First-principles data

zinc-blende ZnS (F-43m), uniaxially strained by -2.4% along [111] | DFT (PBEsol) | min. optical phonon freq. at Γ (imag. as negative): 285.9 cm-1 | mean phonon thermal conductivity κph at a temperature of 300 K: 44.14 W/(m·K) | κL (⊥ c, 300 K): 45.30 W/(m·K) | c-axis κ_lat at 300 K: 41.82 W/(m·K) | directionally averaged lattice thermal conductivity at 300 K without isotope scattering: 51.59 W/(m·K); vs experiment: unstrained ZnS (F-43m): thermal conductivity = 27 W/(m K) (300 K); unstrained ZnS (zincblende, F-43m): thermal conductivity = 26.5 W/(m K) (273 K)
half-Heusler LiZnN | PET-MAD-S 1.6 (machine-learned potential) | min. optical phonon freq. at Γ (imag. as negative): 342.6 cm-1 | mean phonon thermal conductivity κph at a temperature of 300 K: 16.01 W/(m·K) | directionally averaged lattice thermal conductivity at 300 K without isotope scattering: 19.01 W/(m·K)
In₂GaAlSe₆ (Cm) | MACE-MPA-0 (machine-learned potential) | min. optical phonon freq. at Γ (imag. as negative): 36.67 cm-1
HfWNbC3 (P3m1) | PET-OMAD-S (machine-learned potential) | min. optical phonon freq. at Γ (imag. as negative): 96.42 cm-1
Ti₂TaRu₃ (P4/mmm) | r2SCAN meta-GGA | min. optical phonon freq. at Γ (imag. as negative): 95.90 cm-1
PbS₂ (P4₂/mnm) | DFT (PBEsol) | min. optical phonon freq. at Γ (imag. as negative): -84.09 cm-1
CuAl3 (Pm-3m) | DFT-LDA | min. optical phonon freq. at Γ (imag. as negative): 109.2 cm-1
Ta₄B₃ (R3m) | PET-OMAD-S (machine-learned potential) | min. optical phonon freq. at Γ (imag. as negative): 74.93 cm-1
B₂NP (P3m1), P = 1.5 GPa | DFT (PBEsol) | min. optical phonon freq. at Γ (imag. as negative): 265.7 cm-1
CaF2-type CoSi₂ | vdW-DF-cx | min. optical phonon freq. at Γ (imag. as negative): 343.0 cm-1
SrSnGe (P-6m2) | DFT (PBEsol) | min. optical phonon freq. at Γ (imag. as negative): 36.19 cm-1
AlB2-type MgB₂ | DFT (PBE) | min. optical phonon freq. at Γ (imag. as negative): 331.6 cm-1
MoSiC₂ (R3m) | PET-OMAD-S (machine-learned potential) | min. optical phonon freq. at Γ (imag. as negative): 144.5 cm-1
α-B (R-3m), at 7.5 GPa | DFT (PBEsol) | min. optical phonon freq. at Γ (imag. as negative): 488.1 cm-1 | mean phonon thermal conductivity κph at a temperature of 300 K: 128.9 W/(m·K) | κL (⊥ c, 300 K): 101.0 W/(m·K) | c-axis κ_lat at 300 K: 184.8 W/(m·K) | directionally averaged lattice thermal conductivity at 300 K without isotope scattering: 151.7 W/(m·K); vs experiment: B (phase not stated) at ambient pressure: thermal conductivity = 27 W/(m K) (near room temperature); B (rhombic) at ambient pressure: thermal conductivity = 27.4 W/(m K) (298 K); B (β-rhombohedral, R-3m) at ambient pressure: thermal conductivity = 27.4 W/(m K) (298 K)
hcp Ru, P = 6 GPa | GFN1-xTB (tight binding) | min. optical phonon freq. at Γ (imag. as negative): 166.9 cm-1
zinc-blende InP (F-43m), +2% uniaxial strain along [111], other dimensions held | DFT-LDA | min. optical phonon freq. at Γ (imag. as negative): 298.8 cm-1